{"compound": "orthorhombic Nb4SiTe4", "space_group": "Pbam", "system": "at 300 K", "method": "r2SCAN+rVV10", "median speed (heat carriers along the worst direction) [km/s]": 1.1, "median lifetime (heat carriers along the worst direction) [ps]": 170}
{"compound": "BaMnBiF", "space_group": "P4/nmm", "method": "r2SCAN+rVV10 and PBEsol+U", "strongest infrared line [cm-1]": 238, "strongest infrared line's intensity [km/mol]": 421, "total infrared intensity [km/mol]": 988, "highest polar longitudinal frequency [cm-1]": 310}
{"compound": "trigonal Ga3Pt2", "space_group": "P-3m1", "method": "DFT (PBEsol)", "volume [Å³/atom]": 16.3, "experiment": "volume = 15.95 Å³/atom (diffraction)"}
{"compound": "tetragonal AuPd6Sc", "space_group": "P4/mmm", "method": "r2SCAN meta-GGA", "volume [Å³/atom]": 15.6}
{"compound": "monoclinic F11Hf2NaV", "space_group": "C2/m", "method": "r2SCAN+U", "Neel temperature [K]": 1.2, "mean field temperature [K]": 2.1, "Curie Weiss temperature [K]": -2.3, "magnon bandwidth [meV]": 0.37, "fastest magnon speed [km/s]": 0.26, "slowest magnon speed [km/s]": 0.06}
{"compound": "orthorhombic H3RuTh", "space_group": "Cmcm", "method": "r2SCAN meta-GGA", "mean interband ε2 from 800 to 2500 nm": 5.8}
{"compound": "monoclinic Mg4S2SeTe", "space_group": "Cm", "method": "SG4", "highest zone-centre vibration of the computed cell [cm⁻¹]": 330.3}
{"compound": "orthorhombic Cu3GaLa2", "space_group": "Fmmm", "method": "r2SCAN+D3(BJ)-ATM", "density of states within about 0.4 eV of the Fermi level [states/eV per atom]": 0.783}
{"compound": "triclinic CrF2MgO8P2V", "space_group": "P1", "method": "r2SCAN + SOC", "spin magnetisation [T]": 0.34}
{"compound": "Co3Rh", "space_group": "P63/mmc", "method": "r2SCAN meta-GGA", "colour CIELAB (L*)": 87, "colour CIELAB (a*)": -1, "colour CIELAB (b*)": 0.00, "colour CIELAB (C*)": 1}
{"compound": "orthorhombic CdCsLuTe3", "space_group": "Cmcm", "method": "r2SCAN + SOC", "undoped carriers of each sign (900 K) [per cm³]": 3.2e+15}
{"compound": "rhombohedral GeNTi2", "space_group": "R-3m", "method": "LAK", "density of states within about 0.2 eV of the Fermi level [states/eV per atom]": 0.634, "mean Fermi velocity [10⁵ m/s]": 4.118}